Computed values

When Pd (Fm-3m) at ambient pressure is measured, the resistivity is 10.54 μΩ cm (polycrystal, 293 K, handbook value). According to r²SCAN, Pd (2 GPa) has an intrinsic resistivity at 300 K of 9 micro-ohm cm.